DFT results

[DFT (r2SCAN)] ThCr2Si2-type Ni₂SmAs₂: ΔE_hull = 30 meV per atom, total density of states (TDOS) at E_F = 0.35 per eV per atom, Sommerfeld constant without mass enhancement = 4.10 mJ/(mol K²), density = 8.52 g/cm³
[DFT (r2SCAN)] Sr12Cu5In [Immm]: ΔE_hull = 77 meV per atom, atomization energy per atom = 2.45 eV/atom, total density of states (TDOS) at E_F = 0.68 per eV per atom, Sommerfeld constant without mass enhancement = 29.0 mJ/(mol K²), density = 3.77 g/cm³
[DFT (r2SCAN)] AgCu₂Zr [Fm-3m]: ΔE_hull = 83 meV per atom, atomization energy per atom = 4.15 eV/atom, total density of states (TDOS) at E_F = 0.67 per eV per atom, Sommerfeld constant without mass enhancement = 6.32 mJ/(mol K²), density = 8.77 g/cm³
[DFT (r2SCAN)] Zr4V2Zn3C3 [C2/c]: ΔE_hull = 80 meV per atom, atomization energy per atom = 5.52 eV/atom, total density of states (TDOS) at E_F = 0.47 per eV per atom, Sommerfeld constant without mass enhancement = 13.3 mJ/(mol K²), density = 6.51 g/cm³
[r2SCAN+rVV10] V₂RhTe₆ [C2/m]: ΔE_hull = 107 meV per atom, atomization energy per atom = 3.83 eV/atom, total density of states (TDOS) at E_F = 0.24 per eV per atom, Sommerfeld constant without mass enhancement = 5.22 mJ/(mol K²), density = 7.01 g/cm³, heat of formation with spin-orbit effects included = -0.414 eV/atom
[r2SCAN+rVV10] Gd₅Sb₃ [P6₃/mcm]: ΔE_hull = 4 meV per atom, atomization energy per atom = 4.85 eV/atom, total density of states (TDOS) at E_F = 0.46 per eV per atom, Sommerfeld constant without mass enhancement = 8.72 mJ/(mol K²), density = 8.45 g/cm³, heat of formation with spin-orbit effects included = -1.120 eV/atom [experiment: formation enthalpy = -880 kJ/mol (powder, 300 K, calorimetry)]
[DFT (r2SCAN)] GaAu₃La₃ [C2/m]: ΔE_hull = 62 meV per atom, atomization energy per atom = 4.40 eV/atom, total density of states (TDOS) at E_F = 0.88 per eV per atom, Sommerfeld constant without mass enhancement = 14.56 mJ/(mol K²), density = 9.81 g/cm³, heat of formation with spin-orbit effects included = -0.869 eV/atom
[DFT (r2SCAN)] Ti₃CO₃ [P2₁/m]: ΔE_hull = 11 meV per atom, atomization energy per atom = 6.86 eV/atom, total density of states (TDOS) at E_F = 0.24 per eV per atom, Sommerfeld constant without mass enhancement = 4.06 mJ/(mol K²), density = 4.54 g/cm³
[DFT (r2SCAN)] In₄Mg₆Sr [P-6m2]: ΔE_hull = 17 meV per atom, atomization energy per atom = 2.20 eV/atom, total density of states (TDOS) at E_F = 0.30 per eV per atom, Sommerfeld constant without mass enhancement = 7.8 mJ/(mol K²), density = 4.13 g/cm³
[DFT (r2SCAN)] Sc₇La [Fm-3m]: ΔE_hull = 101 meV per atom, atomization energy per atom = 3.91 eV/atom, total density of states (TDOS) at E_F = 1.44 per eV per atom, Sommerfeld constant without mass enhancement = 27.20 mJ/(mol K²), density = 3.59 g/cm³
[DFT (r2SCAN)] Np₂RhBaS₄ [Cmcm]: ΔE_hull = 64 meV per atom, atomization energy per atom = 5.41 eV/atom, total density of states (TDOS) at E_F = 0.32 per eV per atom, Sommerfeld constant without mass enhancement = 6.08 mJ/(mol K²), density = 7.37 g/cm³, heat of formation with spin-orbit effects included = -1.861 eV/atom
[DFT (r2SCAN)] TaSiAs [P4/nmm]: ΔE_hull = 0.0 meV per atom, atomization energy per atom = 5.71 eV/atom, total density of states (TDOS) at E_F = 0.24 per eV per atom, Sommerfeld constant without mass enhancement = 1.71 mJ/(mol K²), density = 9.77 g/cm³, heat of formation with spin-orbit effects included = -0.543 eV/atom